DFT results

* (100) CoCr(BO3)2 surface (space group P2/c, #13): r²SCAN+U surface formation energy 1.15 J/m²
* BiNi2O4 (space group Fd-3m, #227): r²SCAN average volume per atom 11.9 Å3/atom
* Ba3LaV4O12 (space group Im-3m, #229): r²SCAN average volume per atom 12.1 Å3/atom
* YCoRuGe2 (space group I-4m2), (100) surface, 10.1 Å film: r²SCAN WF 4.44 eV
* Mg8ScPt6 (space group R-3, #148), neutral V_Mg defect (11-fold site), supercell size: 30 atoms, reference: pure elements: PBEsol energy of formation 2.20 eV
* BiO(PO4) (space group P212121, #19): r²SCAN E_form -1.54 eV per atom
* CsCd2 (space group Imma, #74): r²SCAN main component V_zz of the EFG tensor at Cs -2.20 ×10²¹ V/m², η_Q(Cs) 0.25, Cs quadrupolar coupling magnitude 0.183 MHz, highest-frequency Cs NQR line 0.039 MHz, main component V_zz of the EFG tensor at Cd 6.43 ×10²¹ V/m², η_Q(Cd) 0.48
* cubic Nb3Sn(100) on a double perovskite Ca3WO6(010) substrate: r²SCAN+rVV10 shortest distance across the interface 2.10 angstrom, interface dipole potential step ΔV 0.50 eV
* K4Y3US8 (space group R-3m): r²SCAN+rVV10 n(K 3p) per atom summed over filled states 6.0, K 3p-band center vs. VBM (occupied states) -15.12 eV, n(Y 4d) per atom summed over filled states 1.7, n(U 6d) per atom summed over filled states 2.0, n(U 5f) per atom summed over filled states 3.2, U 5f-band center vs. VBM (occupied states) -0.20 eV
* WSeS (space group P63mc, #186): HSE06+D3 calculated minimum vertical gap between the valence and conduction bands 2.29 eV, calculated E_g (with SOC) 1.11 eV, crystallographic density D_x 9.18 g/cc, energy above the lowest-energy combination of other phases 6 meV per atom; vs measured: WSeS (P3m1): optical gap = 1.84 eV (film, 1 layer, photoluminescence band centre); WSeS (alloy, P63/mmc): optical gap = 1.77 eV (1 layer, micro-photoluminescence peak)
* Ta4NbW4 (space group I4/mmm, #139): r²SCAN n(Ta 5d) per atom summed over filled states 4.0, Ta 5d-band center vs. E_F (occupied states) -1.96 eV, n(Nb 4d) per atom summed over filled states 4.4, Nb 4d-band center vs. E_F (occupied states) -1.75 eV, n(W 5d) per atom summed over filled states 4.9, W 5d-band center vs. E_F (occupied states) -2.30 eV
* W4Mo5 (space group I4/mmm, #139): r²SCAN E_form 0.00 eV per atom